First-principles data

Within HSE06 with spin-orbit coupling, InGa3Sb4 (P-43m) is found to have a band gap by HSE06 with spin-orbit coupling of 0.27 eV and an inversion energy by HSE06 (negative if inverted) of 0.27 eV.
TaVMoRu (#99) was studied in rev-vdW-DF2, where its density of states within about 0.4 eV of the Fermi level equals 0.620 states/eV per atom.
Within r²SCAN+rVV10, C14H9CuN6S (#40) is found to have a distance to the next valence band of 0.00 eV.
Within DD-RSH-CAM, Ba2La4SO7 (R3m) (+4.5% biaxial strain in the (0001) plane, other dimensions held) is found to have a calculated smallest direct gap of 5.479 eV.
Rb2NaAmCl6 (#12) was studied in r²SCAN+rVV10, where its quadrupole coupling size (Na) equals 0.418 MHz and its highest NQR line (Na) equals 0.222 MHz.
Ti3TeSe5 (#157) was studied in r²SCAN+D3(BJ), where its density of states within about 0.4 eV of the Fermi level equals 0.336 states/eV per atom, its highest zone-centre vibration of the computed cell equals 303.1 cm⁻¹ and its energy of mixing from TiTe2 and TiSe2 in the P-3m1 structure equals 4.588 meV/atom.
Within a fit to the RPA's screening (on r²SCAN's bands), CsAlF4 (#189) is found to have an inverse range of the screening of 1.41 Å⁻¹.
Y3RuCu (#59) was studied in r2SCAN, where its formation energy equals -0.22 eV/atom.
Within r2SCAN, LaNiPdZn (#160) is found to have a reflectance (450 nm) of 54 %, a reflectance (550 nm) of 59 %, a reflectance (633 nm) of 60 % and a reflectance (650 nm) of 59 %.
A neutral Se-on-Te antisite in Cd8S5SeTe2 (Pmm2) (32-atom cell) was studied in optB88-vdW, where its calculated widest gap near the Fermi level equals 0.471 eV and its calculated gap between filled and empty levels equals 0.471 eV.
WMo2 (#69) (at the lattice parameters of NbMo2) was studied in PBEsol+DMFT, where its largest lasting moment of a d shell in the paramagnet equals 0.098 μB, its largest instantaneous moment of a d shell equals 1.747 μB and its mass enhancement of the quasiparticles equals 1.076.
Within r2SCAN, Fe2NiAl (#123) is found to have a width of hyperbolic range of 0.00 eV and a mean interband ε2 from 800 to 2500 nm of 43.
Within HSE06, Ag2InI5 (#5) is found to have a calculated band gap of 2.33 eV.
Experiment gives unstrained UBiTe (P4/nmm) a saturation moment per atom of 0.7333 μB (single crystal, along c, 2 K, VSM magnetisation against field). UBiTe (#129) (+1% equibiaxial strain in (001)) was studied in rVV10, where its net magnetic moment equals 0.92 μB/atom.
Ba2CdSe2F2 (#115) (under +1.2% shear between [100] and [001]) was studied in HSE06, where its mean distance to the nearest neighbour equals 2.660 Å, its shortest distance from Ba to its first shell of neighbours equals 2.631 Å and its longest distance from Ba to its first shell of neighbours equals 2.646 Å.
Within r²SCAN with HSE06 band edges, Te vacancy in IrPTe (Pbca) (remark: further charges may be stable) is found to have a transition level above valence band (+1/0) of 0.86 eV, a transition level below conduction band (+1/0) of 0.67 eV, a transition level above valence band (0/-1) of 1.02 eV, a transition level below conduction band (0/-1) of 0.51 eV, a transition level above valence band (-1/-2) of 1.53 eV and a transition level below conduction band (-1/-2) of 0.00 eV.